Computed values

| crystal | space group | case | measured | theory | remark | result |
|---|---|---|---|---|---|---|
| IrAgCu2 | #156 | - | - | r²SCAN | - | average DOS within approximately ±0.2 eV of the Fermi level 0.630 states/eV per atom; avg. Fermi velocity vF 5.128 10⁵ m/s; isotropically averaged Drude plasma energy 6.904 eV; in-plane Drude plasma frequency 7.497 eV; ωp ∥ c 5.528 eV; direction-averaged resistivity scaling figure of merit (ρ0λ) 7.988 10⁻¹⁶ Ω m² |
| YB6 | #221 | pressure: 5 GPa | - | AM05 | - | average DOS within approximately ±0.2 eV of the Fermi level 0.118 states/eV per atom |
| ordered Hf0.25Zr0.75N | #123 | - | - | r²SCAN | - | average DOS within approximately ±0.2 eV of the Fermi level 0.306 states/eV per atom; Voigt–Reuss–Hill shear modulus 160.0 GPa; polycrystalline Young's modulus (Hill) 400.1 GPa; C11 466.5 GPa; C12 216.0 GPa; C13 115.7 GPa |
| hcp Tl | - | - | - | PBE | - | average DOS within approximately ±0.2 eV of the Fermi level 0.447 states/eV per atom; avg. Fermi velocity vF 10.56 10⁵ m/s |
| TiNbB | #156 | constrained to the TiNbC lattice | - | PBEsol | - | average DOS within approximately ±0.2 eV of the Fermi level 0.705 states/eV per atom; avg. Fermi velocity vF 2.733 10⁵ m/s; isotropically averaged Drude plasma energy 3.572 eV; in-plane Drude plasma frequency 4.045 eV; direction-averaged resistivity scaling figure of merit (ρ0λ) 11.91 10⁻¹⁶ Ω m²; product of resistivity and electron mean free path in the ab plane 9.477 10⁻¹⁶ Ω m² |
| TaAl | #123 | - | - | PBE | - | average DOS within approximately ±0.2 eV of the Fermi level 0.388 states/eV per atom; avg. Fermi velocity vF 5.980 10⁵ m/s; isotropically averaged Drude plasma energy 5.308 eV; in-plane Drude plasma frequency 4.679 eV; ωp ∥ c 6.381 eV; direction-averaged resistivity scaling figure of merit (ρ0λ) 12.90 10⁻¹⁶ Ω m² |
| IrCuAl2 | P4/mmm | - | - | r2SCAN+SOC | - | average DOS within approximately ±0.2 eV of the Fermi level 0.252 states/eV per atom; avg. Fermi velocity vF 6.969 10⁵ m/s |
| Ag | Fm-3m | - | - | r²SCAN | doubtful | average DOS within approximately ±0.2 eV of the Fermi level 0.259 states/eV per atom |
| NiAs-type PtSn | P63/mmc | - | - | r²SCAN | - | average DOS within approximately ±0.2 eV of the Fermi level 0.348 states/eV per atom; avg. Fermi velocity vF 10.19 10⁵ m/s; isotropically averaged Drude plasma energy 7.452 eV; in-plane Drude plasma frequency 8.120 eV; ωp ∥ c 5.895 eV; direction-averaged resistivity scaling figure of merit (ρ0λ) 10.16 10⁻¹⁶ Ω m² |
| CrB-type NiB | - | (100) plane strained biaxially by -2.4% | - | AM05 | - | average DOS within approximately ±0.2 eV of the Fermi level 0.289 states/eV per atom; avg. Fermi velocity vF 4.390 10⁵ m/s; energy relative to the unstrained structure 11.44 meV per atom; direction-averaged in-plane stress σip (positive for tension) -10.39 GPa |
| AuInSn | P4/nmm | - | - | rSCAN | - | average DOS within approximately ±0.2 eV of the Fermi level 0.367 states/eV per atom |
| TiWC | #160 | - | - | r2SCAN+rVV10 | - | average DOS within approximately ±0.2 eV of the Fermi level 0.658 states/eV per atom; avg. Fermi velocity vF 2.655 10⁵ m/s |
| VTe2 | - | two-dimensional crystal, bilayer, parallel stacking, Te above a hollow site | - | PBE | doubtful | average DOS within approximately ±0.2 eV of the Fermi level 0.227 states/eV per atom; spin polarization ratio near the Fermi energy -29.61 % |
| hcp Re | P63/mmc | -1.2% biaxial strain in the (0001) plane | - | AM05 | - | average DOS within approximately ±0.2 eV of the Fermi level 0.732 states/eV per atom; energy relative to the unstrained structure 11.54 meV per atom; direction-averaged in-plane stress σip (positive for tension) -10.70 GPa |
| HfMoN2 | P-6m2 | - | - | PBEsol | - | average DOS within approximately ±0.2 eV of the Fermi level 0.266 states/eV per atom; avg. Fermi velocity vF 2.483 10⁵ m/s; Voigt–Reuss–Hill shear modulus 194.9 GPa; polycrystalline Young's modulus (Hill) 483.3 GPa; C11 548.4 GPa; C12 180.1 GPa |
| WCu | #129 | - | - | PBE | - | average DOS within approximately ±0.2 eV of the Fermi level 0.561 states/eV per atom; avg. Fermi velocity vF 3.855 10⁵ m/s |
| CaRh2P2 | #139 | - | - | PBE | - | average DOS within approximately ±0.2 eV of the Fermi level 0.568 states/eV per atom |
| body-centered cubic Mo | - | - | - | LAK | - | average DOS within approximately ±0.2 eV of the Fermi level 0.535 states/eV per atom; avg. Fermi velocity vF 8.103 10⁵ m/s |
| fluorite-type PtSn2 | Fm-3m | - | - | LAK | - | average DOS within approximately ±0.2 eV of the Fermi level 0.291 states/eV per atom; avg. Fermi velocity vF 9.733 10⁵ m/s |
| rock-salt ZrB | Fm-3m | - | - | revPBE | - | average DOS within approximately ±0.2 eV of the Fermi level 0.578 states/eV per atom; avg. Fermi velocity vF 6.471 10⁵ m/s |
| TiVC2 | #123 | - | - | LDA | - | average DOS within approximately ±0.2 eV of the Fermi level 0.397 states/eV per atom; avg. Fermi velocity vF 4.529 10⁵ m/s |
| Nb | #229 | pressure: 12 GPa | Nb (Im-3m) at ambient pressure: plasma energy 7.21 eV (from infrared Drude fit, optical), product of resistivity and mean free path 3.72 10⁻¹⁶ Ω m² (the material constant of Mayadas et al.) | WC | - | average DOS within approximately ±0.2 eV of the Fermi level 1.407 states/eV per atom; avg. Fermi velocity vF 5.976 10⁵ m/s; isotropically averaged Drude plasma energy 9.944 eV; direction-averaged resistivity scaling figure of merit (ρ0λ) 3.660 10⁻¹⁶ Ω m² |
| ZrPt2Si2 | I4/mmm | - | - | PBEsol | - | average DOS within approximately ±0.2 eV of the Fermi level 0.671 states/eV per atom |
| SrSi | #63 | - | - | optB88-vdW | - | average DOS within approximately ±0.2 eV of the Fermi level 0.347 states/eV per atom |